Simulation summary

LiMn3AsTe3 (R3m) by r2SCAN meta-GGA (remark: the magnetic order is undecided) => largest atomic moment 4.03 μB, magnetisation 0.00 T, size of the spin polarisation at Fermi level 0.00 %, lead of parallel spins over the best other order -1 meV per magnetic atom
Ca₄MgFe₈O₁₇ (C2) by r2SCAN+U (remark: the magnetic order is undecided) => largest atomic moment 3.98 μB, magnetisation 0.33 T, lead of parallel spins over the best other order -86 meV per magnetic atom
Cr₄Ga (R-3m) by r2SCAN meta-GGA => largest atomic moment 2.50 μB, magnetisation 0.00 T, lead of parallel spins over the best other order -289 meV per magnetic atom
TiIr₂O₇ (Cmmm) by r2SCAN+rVV10 => largest atomic moment 0.43 μB, magnetisation 0.00 T, lead of parallel spins over the best other order -20 meV per magnetic atom
CaMn₂P₂ (I4/mmm) by r2SCAN+rVV10 => largest atomic moment 3.49 μB, magnetisation 0.00 T, lead of parallel spins over the best other order -271 meV per magnetic atom [expt.: CaMn2P2 (P-3m1): ordered moment = 4.2 μB (single crystal, for Mn, 6 K, single-crystal neutron diffraction)]
NiTh₂N₃ (Immm) by r2SCAN meta-GGA (remark: the magnetic order is undecided) => largest atomic moment 0.48 μB, magnetisation 0.00 T, size of the spin polarisation at Fermi level 0.00 %, lead of parallel spins over the best other order -1 meV per magnetic atom
Ti2W2AlC3 (P63/mmc) by r2SCAN meta-GGA (remark: the magnetic order is undecided) => largest atomic moment 0.10 μB, magnetisation 0.08 T, size of the spin polarisation at Fermi level 2 %
Nb₆AlSb (Pm-3) by r2SCAN meta-GGA (remark: the magnetic order is undecided) => largest atomic moment 0.11 μB, magnetisation 0.10 T, size of the spin polarisation at Fermi level 16 %, lead of parallel spins over the best other order 3 meV per magnetic atom
SrMn₂As₂ (I4/mmm) by r2SCAN meta-GGA => largest atomic moment 3.88 μB, magnetisation 0.00 T, lead of parallel spins over the best other order -444 meV per magnetic atom [expt.: SrMn2As2 (trigonal CaAl2Si2-type, P-3m1): ordered moment = 3.6 μB (for Mn, neutron diffraction)]
CuHgMn₂O₆ (C2/m) by r2SCAN+U => largest atomic moment 2.62 μB, magnetisation 0.00 T, lead of parallel spins over the best other order -37 meV per magnetic atom
FeRh3Al4 (P4/mmm) by r2SCAN meta-GGA (remark: the magnetic order is undecided) => largest atomic moment 1.98 μB, magnetisation 0.06 T, size of the spin polarisation at Fermi level 2 %, lead of parallel spins over the best other order -7 meV per magnetic atom
Ca₁₃Pr₂ (P-1) by r2SCAN meta-GGA (remark: 4f moments left out) => largest atomic moment 0.74 μB, magnetisation 0.00 T, size of the spin polarisation at Fermi level 0.00 %, lead of parallel spins over the best other order -5 meV per magnetic atom